In the laboratory, LiCl (Fm-3m, relative to aqueous LiCl, at room temperature, by magic-angle-spinning NMR, on an impurity in Li₄.₃AlS₃.₃Cl₀.₇, for Li) shows an NMR chemical shift of -1.1 ppm.